DFT results

crystal & symmetry & system & method & remark & result & experiment \\
\hline
La2TcFeSi2 & P-4m2 & - & r²SCAN+rVV10 & the magnetic order is undecided & net spin moment 0.33 μ_B/atom & - \\
Na2PtH4 & I4/mmm & - & DFT-PBEsol & - & cell volume per atom 12.8 Å3/atom & volume = 13.49 Å³/atom (diffraction) \\
YFe3Co2 & Cmmm & - & DFT-r2SCAN & - & cell volume per atom 14.4 Å3/atom & - \\
rock salt BaS & - & at 0.5 gigapascals & GW (G0W0@PBE) & - & theoretical band gap 3.49 eV & BaS (rock salt, Fm-3m) at ambient pressure: band gap = 3.8 eV \\
AlVO4 & P3121 & - & DFT-PBEsol & - & formation enthalpy -2.64 eV per atom & - \\
Rb2MgMnF6 & Fm-3m & - & DFT-r2SCAN & - & cell volume per atom 14.2 Å3/atom & - \\
ZrRuNb2N4 & P-6m2 & - & DFT-PBEsol & - & min. optical phonon freq. at Γ (imag. as negative) -295.5 cm⁻¹ & - \\
BiSbI6 & - & nanosheet, +1.6% in-plane biaxial strain & SevenNet-l3i5+D3(BJ) (machine-learned potential) & - & strain energy 1.749 meV per atom; mean normal membrane stress (tension positive) 0.272 N/m & - \\
wurtzite AlN & P63mc & - & DFT-PBEsol & - & cell volume per atom 10.5 Å3/atom & volume = 10.43 Å³/atom (diffraction) \\
minrecordite (CaZnC2O6) & - & - & DFT-PBEsol & - & polycrystalline P-wave velocity 6.682 km s⁻¹; polycrystalline transverse sound velocity 3.393 km s⁻¹; θ_D from the mean sound velocity 514.1 K & - \\
Ga2PN & P-4m2 & - & vdW-DF2 & - & cell volume per atom 17.5 Å3/atom & - \\
alpha-Sc & - & - & DFT-PBEsol & without LO-TO splitting & highest phonon wavenumber at q = 0 (without LO–TO splitting) 235 cm⁻¹ & highest zone-centre phonon = 230.5 cm⁻¹ (inelastic neutron scattering) \\
PtAuSbTe3 & P3m1 & - & r²SCAN+D4 & - & mass density 9.91 g/cm^3; energy relative to competing phases 57 meV per atom; total density of states (TDOS) at E_F 0.41 per eV per atom & - \\
AgScOSe & Pmm2 & - & PBE+D3(BJ) & - & cell volume per atom 25.9 Å3/atom & - \\
TiTaIr2 & P4/mmm & - & PET-OMat-S (machine-learned potential) & - & min. optical phonon freq. at Γ (imag. as negative) 79.83 cm⁻¹ & - \\
Hg2SiSe4 & I-4 & - & r²SCAN+rVV10 & - & cell volume per atom 25.8 Å3/atom & - \\